First-principles data

Q: What does r2SCAN with HSE06 band edges give for a Zr3Si2/diamond (110) Schottky junction (remark: this method failed its lab check)?
A: The n-type Schottky barrier is 4.22 eV and the p-type Schottky barrier is 1.07 eV.

Q: What does HSE06 + spin-orbit coupling give for holes in the valence band of forsterite (magnesium orthosilicate)?
A: The Seebeck coefficient (1e+18 cm⁻³ doping, 900 K) is 751 uV/K, the Seebeck coefficient (1e+19 cm⁻³ doping, 900 K) is 552 uV/K, the Seebeck coefficient (1e+20 cm⁻³ doping, 900 K) is 355 uV/K and the Seebeck coefficient (1e+21 cm⁻³ doping, 900 K) is 165 uV/K.

Q: What does PET-OMAD-S (machine-learned potential) give for CrB-type zirconium monosilicide?
A: The volume is 17.3 A^3/atom.
Measurements on it find a volume of 17.49 Å³/atom (diffraction).

Q: What does HSE06 on a learned potential's paths give for Mg diffusing interstitially in magnesium fluoride (space group #141) (ion charge: 2, path: the easiest)?
A: The migration barrier E_m is 0.61 eV.

Q: What does DFT (r2SCAN) give for CLu2Os2Si2 (space group #12)?
A: The formation energy from the elements is -0.76 eV per atom.

Q: What does hybrid DFT (HSE06) give for the (10-11) surface of ilmenite-type ZnGeO3 (space group R-3) (4.1 Å film)?
A: The ⟨d_NN⟩ is 1.876 Å, the film thickness t from the outermost nuclear positions is 2.657 Å and the minimum nearest-neighbour distance is 1.840 Å.

Task: estimate the r2SCAN with HSE06 band edges result for H at an interstitial site (H_i) in Bi3O7Sb (space group #2) (Δμ at the growth limit of lowest defect ΔH_f).
Answer: defect formation energy at mid-gap 0.42 eV

Task: estimate the DFT (r2SCAN) result for BaGa(BO3)F2 (space group P63/m) (at 300 K).
Answer: wavenumber below which vibrational modes carry 50% of the heat current 56 1/cm and wavenumber below which vibrational modes carry 90% of the heat current 156 1/cm

Task: estimate the r2SCAN+rVV10 result for matlockite-type barium fluorobromide (space group #129) (at a temperature of 300 K).
Answer: phonon thermal conductivity (κ_ph) 3.0 W m-1 K-1, monoisotopic lattice thermal conductivity 3.0 W m-1 K-1, polycrystalline lattice thermal conductivity (100 nm grain size) 2.4 W m-1 K-1, phonon thermal diffusivity 1.9 mm²/s, volumetric specific heat at constant volume 1.59 MJ/(m³ K) and mode-heat-capacity-weighted average anharmonic linewidth as a percentage of frequency 2.0

Task: estimate the DFT (r2SCAN) result for iron dinitride (space group #58).
Answer: mass density 5.77 g/cc

Q: What does DFT (r2SCAN) give for Ag3Ce2NaS6 (space group #12)?
A: The energy above the hull (EAH) is 48 meV per atom, the cohesive energy E_c is 4.17 eV per atom and the mass density is 5.20 g/cc.

Task: estimate the DFT (r2SCAN) result for α-Ga4GeO8 (at a temperature of 600 K).
Answer: median MFP of heat-carrying phonons 22 nm, median group velocity of heat-carrying phonons 3.6 km/s and τ_median of heat-conducting phonons 5.7 ps